Calculated properties

- Heusler AlCo₂Ti (No. 225): DFT (LDA) density of states within about 0.4 eV of the Fermi level 0.702 states/eV per atom, spin polarisation near the Fermi level 19.73 %, largest spin moment on one atom 0.426 μB; vs experiment: ordered moment = 0.35 μB (for Co)
- Lu3BiO3 (C2/m): DFT-r2SCAN mean on site force constant (Lu) 182 N/m, mean on site force constant (Bi) 101 N/m, mean on site force constant (O) 158 N/m
- Cu₂Ga₂IrPdTi₂ (No. 115): DFT-r2SCAN mean Bader charge (Ti) 1.46 e, mean Bader charge (Ir) -1.67 e, mean Bader charge (Pd) -1.17 e, mean Bader charge (Cu) -0.26 e, mean Bader charge (Ga) 0.22 e
- NS₂Sc₃ (No. 164): DFT-r2SCAN mean Bader basin volume (Sc) 10.1 Å³, mean Bader basin volume (N) 15.9 Å³, mean Bader basin volume (S) 23.1 Å³
- Ac₄BiTe₃ (No. 139): DFT-r2SCAN bulk modulus 53 GPa
- CoO₈Te₃Zn (No. 5): DFT-HSE06 sizes of the largest moments within atomic spheres (Co) 2.60 μB
- MgCd3TeSe3 (R3m): DFT-HSE06 calculated smallest direct gap 1.803 eV, hole mass (harmonic mean over directions) 0.319 m_e
- Al₂SSe₂ (No. 8): MACE-MPA-0+D3(BJ) (machine-learned potential) lowest optical phonon at the zone centre (negative if imaginary) 53.43 cm⁻¹